Calculated properties

PtIrMo in No. 107 was studied in PBEsol+DMFT, where its electronic heat capacity coefficient γ equals 5.634 mJ/(mol K²).

VNiO4 in No. 13 (at p = 4.5 GPa) was studied in PBEsol+DMFT, where its electronic heat capacity coefficient γ equals 31.302 mJ/(mol K²).

NbPSe in No. 71 was studied in PBEsol+DMFT, where its electronic heat capacity coefficient γ equals 3.138 mJ/(mol K²).

Co3Pt4Ni2 in C2/m was studied in PBEsol+DMFT, where its electronic heat capacity coefficient γ equals 188.37 mJ/(mol K²).

FeRu2Co in No. 123 was studied in PBEsol+DMFT, where its electronic heat capacity coefficient γ equals 17.284 mJ/(mol K²).

Within PBEsol+DMFT, the (11-20) surface of LaFe in R-3m (5.9 Å film) is found to have an electronic heat capacity coefficient γ of 29.58 mJ/(mol K²).

Within PBEsol+DMFT, CoNiIn2 in P4/mmm is found to have an electronic heat capacity coefficient γ of 14.956 mJ/(mol K²).

AlRuTa in No. 74 was studied in PBEsol+DMFT, where its electronic heat capacity coefficient γ equals 7.743 mJ/(mol K²).

PdScNS in No. 123 (lattice fixed to that of ScNiNS) was studied in PBEsol+DMFT, where its electronic heat capacity coefficient γ equals 2.432 mJ/(mol K²).

Within PBEsol+DMFT, LiNiP in P4/nmm (on the lattice of RhNiP) is found to have an electronic heat capacity coefficient γ of 5.034 mJ/(mol K²).

TaNiB in Cmcm (at 8 GPa) was studied in PBEsol+DMFT, where its electronic heat capacity coefficient γ equals 2.913 mJ/(mol K²).

AlNi2Co in No. 123 was studied in PBEsol+DMFT, where its electronic heat capacity coefficient γ equals 32.788 mJ/(mol K²).

Rh2CoPtAl4 in R-3m (+1% biaxial strain in the (0001) plane) was studied in PBEsol+DMFT, where its electronic heat capacity coefficient γ equals 30.696 mJ/(mol K²).

Within PBEsol+DMFT, AlRuHf4 in No. 97 is found to have an electronic heat capacity coefficient γ of 14.160 mJ/(mol K²).

Sn2Pd in No. 225 was studied in PBEsol+DMFT, where its electronic heat capacity coefficient γ equals 2.796 mJ/(mol K²). Experimentally, Sn2Pd (I41/acd) has a Sommerfeld coefficient of 5.13 mJ/(mol K²) (at low temperatures, from the heat capacity, on a single crystal).

Within PBEsol+DMFT, L12 TiIr3 in Pm-3m is found to have an electronic heat capacity coefficient γ of 6.964 mJ/(mol K²).

Within PBEsol+DMFT, Zr2VAl3 in R-3m is found to have an electronic heat capacity coefficient γ of 25.080 mJ/(mol K²).

SrMn2N3 in Cmcm (-2.25% biaxial strain in the (010) plane) was studied in PBEsol+DMFT, where its electronic heat capacity coefficient γ equals 19.788 mJ/(mol K²).

Within PBEsol+DMFT, IrCo11 in P-62m is found to have an electronic heat capacity coefficient γ of 152.5 mJ/(mol K²).

Within PBEsol+DMFT, ordered VS1.5Se0.5 in No. 6 (lattice fixed to that of Mo2S3Se) is found to have an electronic heat capacity coefficient γ of 12.675 mJ/(mol K²).

Within PBEsol+DMFT, Mo3VSe3Te5 in P3m1 is found to have an electronic heat capacity coefficient γ of 22.10 mJ/(mol K²).

AlMnB in No. 12 was studied in PBEsol+DMFT, where its electronic heat capacity coefficient γ equals 3.207 mJ/(mol K²).

Within PBEsol+DMFT, W7Cr2V3 in No. 71 is found to have an electronic heat capacity coefficient γ of 14.40 mJ/(mol K²).

Within PBEsol+DMFT, Au4Ni3 in No. 139 ([100] axis strained uniaxially by -2.4%) is found to have an electronic heat capacity coefficient γ of 36.855 mJ/(mol K²).

MoMn3 in No. 71 (-0.8% equibiaxial strain in (001)) was studied in PBEsol+DMFT, where its electronic heat capacity coefficient γ equals 57.00 mJ/(mol K²).

Within PBEsol+DMFT, HfTiZr2N4 in No. 156 is found to have an electronic heat capacity coefficient γ of 6.392 mJ/(mol K²).

NbPt3 in Pm-3m was studied in PBEsol+DMFT, where its electronic heat capacity coefficient γ equals 17.344 mJ/(mol K²).

a (11-20)-oriented CrB2 surface in No. 166 (5.8 Å thick) was studied in PBEsol+DMFT, where its electronic heat capacity coefficient γ equals 9.543 mJ/(mol K²).

Co3NbSi2 in No. 123 was studied in PBEsol+DMFT, where its electronic heat capacity coefficient γ equals 16.812 mJ/(mol K²).

Within PBEsol+DMFT, AlPdPt2 in No. 69 is found to have an electronic heat capacity coefficient γ of 5.104 mJ/(mol K²).

a (100)-oriented Cu4Ni4Pt surface in No. 139 (7.6 Å thick) was studied in PBEsol+DMFT, where its electronic heat capacity coefficient γ equals 79.632 mJ/(mol K²).

Within PBEsol+DMFT, PdSiP2 in No. 46 (lattice fixed to that of NiSiP2) is found to have an electronic heat capacity coefficient γ of 2.096 mJ/(mol K²).